First-principles data

Zr2Au (I4/mmm), temperature: 300 | self-consistent phonons (a learned potential corrected by r²SCAN, on DFT's structure as the potential relaxed it when warm) | lowest static phonon frequency in the supercell at room temperature (SCPH, r2SCAN-corrected potential): 22 1/cm | static frequency of the softest cell-doubling mode at room temperature (SCPH, r2SCAN-corrected potential): 24 1/cm | static frequency of the lowest Γ-point optical phonon at room temperature from SCPH with an r2SCAN-corrected potential: 94 1/cm | SCPH anharmonicity parameter σ at room temperature with quantum nuclear motion, using an interatomic potential corrected to the r2SCAN level: 0.28 | volume at room temperature from SCPH with an r2SCAN-corrected machine-learned potential: 21.30 Å³ per atom | SCPH phonon free energy at room temperature using a machine-learned potential corrected to r2SCAN: -51.1 meV per atom; vs observed: volume 20.52 Å³/atom (diffraction)